First-principles data

At the DFT-PBEsol level, MgPb$_3$Se$_2$Te$_2$ in Cmm2, no. 35 shows an energy of formation of -0.54 eV/atom.
At the DFT-HSE06 level, LiClO$_4$ in Pnma, no. 62 shows an energy of formation of -0.56 eV/atom. Experiment gives it a formation enthalpy of -381 kJ/mol (298.15 K, evaluated thermochemical table).